Calculated properties

Calculations on Ta2VC2 [R-3m] with HSE06 hybrid DFT yield a calculated electronic band gap of 0.00 eV.

Calculations on KC3O4N3 [C2/m] with r2SCAN + spin-orbit coupling (remark: The undoped crystal's own electrons and holes change the coefficient by 10 μV/K or more up to 10¹⁸ per cm³ at 900 K, and the second set's often at heavier doping and lower temperature too. Those values hang on the gap, and on giving electrons and holes the same relaxation time. r2SCAN usually makes a gap too narrow. HSE06 gives these bands a gap of 1.61 eV) yield an undoped conductivity σ divided by scattering time τ at 600 K of 0.00013 ×10¹⁸ per Ω m s and an undoped conductivity σ divided by scattering time τ at 900 K of 0.0075 ×10¹⁸ per Ω m s.

With HSE06 hybrid DFT, we obtain for Ta3ZrW2 [P4/mmm] (cell parameters taken from Ta3NbW2) a lowest ω_opt(Γ) (< 0 if imaginary) of 56.19 1/cm.

With HSE06 hybrid DFT, we obtain for SnGeSTe [Pm] a calculated electronic band gap of 0.84 eV.

Calculations on CaGeO3 perovskite [Pnma] with revPBE yield an enthalpy of formation of -2.03 eV atom⁻¹. As measured, CaGeO3 (P-1) has a formation enthalpy of -1280 kJ/mol (298 K, thermochemical tables).

Calculations on Ca6Co3ScO12 [C2] with HSE06 hybrid DFT yield a maximum absolute site-projected moment within Co spheres of 3.03 μ_B and a maximum absolute site-projected moment within O spheres of 0.14 μ_B.

Calculations on K2TlUBr6 [C2/m] with r2SCAN+U yield an effective electron mass at 7° to the c direction of 1.1 m_e, an electron effective mass me* along the b direction of 1.1 m_e and an electron effective mass m* along a direction tilted 7° from the reciprocal axis a* of 4.2 m_e.

Calculations on CsRb2ZnH5 [I4/mcm] with r2SCAN shifted to the HSE06 gap yield a long-wavelength refractive index of 1.71, an electronic dielectric constant of 2.92, a refractive index at 589 nm of 1.75, a Δn (long-wavelength limit) of 0.023, an optical anisotropy Δn (589 nm) of 0.025 and an Abbe no. of 23.

Calculations on substitutional nitrogen on the sulfur site (N(S)) in Bi3In5S12 [C2/m] (Wyckoff 4i, x = 0.19, y = 0, z = 0.35, growth conditions giving the defect its lowest formation energy) with r2SCAN with HSE06 band edges (remark: further charges may be stable) yield a formation energy at the VBM for charge state +3 of 0.71 eV, a formation energy at the VBM for charge state +2 of 1.49 eV, a formation energy at the VBM for charge state +1 of 2.28 eV, a formation energy at the VBM for charge state 0 of 3.25 eV and a formation energy at the VBM for charge state -1 of 3.81 eV.

Calculations on PdAuAl2 [C2/m] with r2SCAN meta-GGA yield a minimum Au–neighbor distance d_min of 2.592 Å.

Calculations on NiRu3Al4 [Pmmm] with r2SCAN meta-GGA yield an electron occupation of the 3d subshell per nickel atom of 8.9, an occupied Ni 3d band center relative to the Fermi level of -1.84 eV, an electron occupation of the 4d subshell per ruthenium atom of 7.7, an occupied Ru 4d band center relative to the Fermi level of -2.15 eV, an electron occupation of the 3p subshell per aluminum atom of 2.0 and an occupied Al 3p band center relative to the Fermi level of -3.83 eV.

Calculations on Sc2Cu2Zn [Immm] with r2SCAN meta-GGA yield a Sc 3d PDOS at EF (states/eV/Sc atom) of 1.32, a Cu 3d PDOS at EF (states/eV/Cu atom) of 0.099 and a Zn 3d PDOS at EF (states/eV/Zn atom) of 0.014.

With r2SCAN meta-GGA, we obtain for CaCuSn2 [P21/m] a Cu–Sn nearest-neighbor distance of 2.51 Å and a Ca–Sn nearest-neighbor distance of 3.37 Å.

With r2SCANh, we obtain for Sn2SeTe [Pmn21] (+2.4% axial strain along [100] at fixed cross-section) a calculated electronic band gap of 1.24 eV.

Calculations on Sr6Se5S [C2/m] with r2SCAN+rVV10 yield a Sr–S nearest-neighbor distance of 3.05 Å and a Sr–Se nearest-neighbor distance of 3.10 Å.

Calculations on the Cr(110) [Im-3m]/Sb2Te2Se(0001) [R-3m] interface, coincidence cell 2 with r2SCAN+rVV10 (remark: this method failed a lab check: work of separation) yield a work of separation (WoS) of 1.57 J m⁻².

Calculations on K2NiNp3O12 [P-1] with r2SCAN+U yield an electron occupation of the 5f subshell per neptunium atom of 3.5, a VBM-referenced center of mass of the occupied Np 5f partial DOS of -1.90 eV, an electron occupation of the 2p subshell per oxygen atom of 4.5 and a VBM-referenced center of mass of the occupied O 2p partial DOS of -2.39 eV.

With r2SCAN meta-GGA, we obtain for ThCu2 [P6/mmm] a ΔSC of 0.088 meV, a λL of 50 nm, a ξ of 840 nm, a phonon-enhanced Sommerfeld coefficient of 6.4 mJ/(K² mol of formula units), a density of states at the Fermi level for both spins of 0.61 per eV per atom and a free-carrier plasma frequency of 4.8 eV.

Calculations on Y7S [Cmcm] with r2SCAN meta-GGA yield a N(EF) of 0.64 per eV per atom.

With r2SCAN+rVV10 with HSE06 band edges, we obtain for substitutional lithium on the zinc site (Li(Zn)) in Cd4ZnSe5 [R3m] (remark: further charges may be stable) a no. of unpaired e⁻ (charge 0) of 1 and a no. of unpaired e⁻ (charge -1) of 0.00.

With r2SCAN meta-GGA, we obtain for Zr6FePd2 [P-62m] an enthalpy of formation of -0.26 eV atom⁻¹.

Calculations on CaHf0.5Ti0.5O3/SrGeO3 on SrTiO3(001) with a dielectric-dependent hybrid + spin-orbit coupling (remark: this method failed a lab check: barrier for electrons) yield a CBO (SrGeO3 − CaHf0.5Ti0.5O3) of -2.505 eV.

With r2SCAN meta-GGA, we obtain for Mg4PdAl [I422] an optical reflectivity R at 450 nm of 72 %, an optical reflectivity R at 550 nm of 75 %, an optical reflectivity R at 633 nm of 77 % and an optical reflectivity R at 650 nm of 78 %.

With r2SCAN+rVV10, we obtain for Ba3SrCu2 [C2/m] an elastic stiffness C11 of 19.7 GPa, an elastic stiffness C12 of 7.8 GPa, an elastic stiffness C13 of 6.9 GPa, an elastic stiffness C22 of 36.7 GPa, an elastic stiffness C23 of 6.4 GPa and an elastic stiffness C33 of 20.3 GPa.

Calculations on F-43m InP(110) on I4/mmm CaO2(001) with r2SCAN+rVV10 with HSE06 band edges yield a VBO (InP − CaO2) of 1.48 eV and a CBO (InP − CaO2) of -2.25 eV.

With r2SCAN+rVV10, we obtain for Cr2Ge3O10 [Cm] a maximum on-site magnetic moment of 1.85 μ_B, a magnetic polarization J of 0.33 T and a lowest energy among non-FM spin configurations, referenced to FM of 7 meV per magnetic atom.

With HSE06 hybrid DFT, we obtain for NaBaBO3 [C2/m] a calculated direct gap Eg^dir of 5.62 eV.

Calculations on SrPbMn2Cl8 [I-4m2] with r2SCAN+U+rVV10 yield a mean atoms-in-molecules (AIM) basin volume for Sr of 18.4 Å3, a mean atoms-in-molecules (AIM) basin volume for Pb of 23.0 Å3, a mean atoms-in-molecules (AIM) basin volume for Mn of 14.5 Å3 and a mean atoms-in-molecules (AIM) basin volume for Cl of 34.6 Å3.

With HISS, we obtain for In4NPAs2 [R3m] (+2% axial strain along [1-100] at fixed cross-section) a D(E) averaged from about 0.2 eV below to about 0.2 eV above EF of 0.032 states/eV per atom, a strain-induced change in total energy of 3.298 meV per atom and a uniaxial normal stress (compression negative) of 2.142 GPa.

With r2SCAN meta-GGA, we obtain for MgTeF6 [R-3] a bulk modulus divided by modulus of rigidity of 0.77, a longitudinal speed of sound of 3.52 km/s, a S-wave velocity VS of 2.43 km/s, a Debye velocity of 2.65 km/s, a Debye temperature TD of 325 K and a minimum lattice thermal conductivity of 0.79 W/(m K).

With r2SCAN meta-GGA, we obtain for SrIr2O6 [P-31m] (under +1.8% shear between [11-20] and [1-100]) (remark: doubtful) a lowest ω_opt(Γ) (< 0 if imaginary) of -40.92 1/cm.

Calculations on CuMn2(PO4)2 [P-1] with r2SCAN+U yield an elastic stiffness C11 of 152 GPa, an elastic stiffness C12 of 69.6 GPa, an elastic stiffness C13 of 66.3 GPa, an elastic stiffness C22 of 125 GPa, an elastic stiffness C23 of 67.5 GPa and an elastic stiffness C33 of 155 GPa.